DFT results

MnOs₂O₈ (P-1); r2SCAN+rVV10; distance to the next valence band of its spin 0.47 eV
La₆SnSb₂Te₃ (C2/m); r2SCAN+rVV10; states at Fermi level with spin-orbit coupling 0.38 per eV per atom
chromium sulfur bromide (CrSBr) (Pmmn); rVV10+SOC; largest spin moment on one atom 2.902 μB; largest orbital moment on one atom, in size 0.012 μB; vs measured: ordered moment 3.09 μB (orthorhombic FeOCl-type, for Cr, 1.8 K, neutron powder diffraction)
chalcopyrite copper indium sulfide; r²SCAN; electron Frohlich coupling 0.148; electron polaron binding 5.2 meV; electron polaron mass 0.084 m_e; hole Frohlich coupling 0.483; hole polaron binding 17 meV; mean longitudinal polar phonon 35 meV
In₃GaAsPSb₂ (Cm), -0.5% biaxial strain in the (001) plane; r²SCAN; lowest optical phonon at the zone centre (negative if imaginary) 38.06 cm⁻¹
Rb2AgVSe4 (Fddd); r2SCAN+rVV10; field gradient Vzz (Rb) 1.39 ×10²¹ V/m²; field gradient's asymmetry (Rb) 0.15; quadrupole coupling size (Rb) 4.49 MHz; highest NQR line (Rb) 2.25 MHz; field gradient Vzz (Ag) -4.60 ×10²¹ V/m²; field gradient's asymmetry (Ag) 0.23
MnSnSe₄ (P2/m), 2D sheet, 3 layers; PBEsol+DMFT; largest lasting moment of a d shell in the paramagnet 3.219 μB; largest instantaneous moment of a d shell 3.442 μB
Fr₂TlF₅ (P4/mmm); HSE06; computed least direct gap 4.99 eV; computed band gap with spin-orbit coupling 4.97 eV; computed least direct gap with spin-orbit coupling 4.97 eV
Zr₈C₅N₃ (R-3m), neutral C vacancy defect, site 3a at 0 0 0, C-rich; r²SCAN; unrelaxed formation energy 2.01 eV; change of net moment 0.0 μB
C₁₄H₁₀Cl₄ (P2₁); r2SCAN+rVV10; shear modulus 4.2 GPa; Young's modulus 11.1 GPa; Poisson ratio 0.32; density 1.63 g/cm³; hydrostatic bulk modulus 10.3 GPa; universal anisotropy index 1.6
urea phase IV (CH₄N₂O), at 2 GPa; PBEsol+D3(BJ); volume 7 Å³ per atom
BeNiAlO₄ (P2₁/c); HSE06; magnetic moment 0.0 μB per atom
LaPd₂Si (R-3m); PBEsol; elastic constant C13 81.06 GPa; elastic constant C33 135.8 GPa; elastic constant C44 17.47 GPa; Poisson's ratio (Hill average) 0.380; longitudinal speed of sound in a polycrystal 4.240 km/s; transverse speed of sound in a polycrystal 1.863 km/s
Ca₂ZnAsN (Fmmm); HSE06; computed band gap 0.0 eV
Ti₃PtN (I4/mcm); r²SCAN; volume 14 Å³ per atom
Zn₃Sb₂(NH₃)₁₂S₈·2NH₃ (P-1); r2SCAN+rVV10; field gradient Vzz (Sb) 8.97 ×10²¹ V/m²; field gradient's asymmetry (Sb) 0.52; quadrupole coupling size (Sb) 118 MHz; highest NQR line (Sb) 33.7 MHz
YCo₂B₂C (I4/mmm); PBEsol; density 6.39 g/cm³; energy above competing phases 45 meV/atom; states at Fermi level 0.62 per eV per atom
CsAg₂VO₄ (I-42m), (100) facet, atoms: as cut; r2SCAN+rVV10; surface semilocal ionisation energy 6.09 eV; surface semilocal electron affinity 4.18 eV
Sr₂ZnNSb (P2₁/m); N12-SX; computed smallest direct gap 1.433 eV
Ti₃Ni₁₂Si (P4/mmm); r²SCAN; formation energy -0.5 eV per atom
KNbO₃/LaSc₀.₇₅Al₀.₂₅O₃ heterojunction on a (001) KTaO₃ substrate; a dielectric-dependent hybrid+SOC (remark: this method failed a lab check: barrier for electrons); electron barrier from the first layer into the second 3.28 eV
Na₃Cr₃SiS₈ (R-3m); r²SCAN; quadrupole coupling size (Cr) 2.81 MHz; highest NQR line (Cr) 1.43 MHz; field gradient Vzz (Si) 0.119 ×10²¹ V/m²; field gradient's asymmetry (Si) 0.75
Mn2Pd4InAs (R-3m); MACE-MPA-0 (machine-learned potential) (remark: without LO-TO splitting); highest zone-center phonon 172 cm⁻¹
CoPtNi3Al3 (Amm2), +1% biaxial strain in the (010) plane; BEEF-vdW; density of states within about 0.2 eV of the Fermi level 0.623 states/eV per atom
Ti₃Cu₃N (Fd-3m); r²SCAN; field gradient Vzz (Ti) -4.57 ×10²¹ V/m²; field gradient's asymmetry (Ti) 0.53; quadrupole coupling size (Ti) 27.3 MHz; highest NQR line (Ti) 5.68 MHz; field gradient Vzz (N) -0.33 ×10²¹ V/m²; field gradient's asymmetry (N) 0.00
WMo₃VC₅ (Amm2); CHGNet 0.3.0 (machine-learned potential); volume 10 Å³ per atom
YScPt2Ga4 (Amm2), (102) surface, ending in Sc over Ga; r²SCAN; work function 3.9 eV
Al₂ZrO₅ (Pmmn); r²SCAN; volume 11 Å³ per atom
calcium fluoride (CaF₂) (Fm-3m), F self-interstitial; HSE06; transition level above valence band (0/-1) 1.97 eV; transition level below conduction band (0/-1) 7.48 eV
Mn3Co2 (R-3m); r²SCAN; unscreened plasma energy of free electrons 2.63 eV; least unscreened plasma energy over polarisations 2.25 eV; lowest plasmon 15.17 eV; sunlight absorbed by an opaque piece 44 %; daylight through a 10 nm film 17 %; width of hyperbolic range 0.00 eV
La₄PdZn₃ (P4/mmm); r²SCAN; nearest neighbours (La–Pd) 3.18 Å; nearest neighbours (La–Zn) 3.23 Å
CoAl₆Ge₂ (P-62m); r²SCAN; electron phonon coupling lambda 0.33; three lowest branches share of lambda 27 %; superconducting temperature 0.00 K; superconducting temperature anisotropic 0.11 K; Sommerfeld coefficient with phonon enhancement 4.8 mJ/(K² mol of formula units); states of both spins at Fermi level 0.17 per eV per atom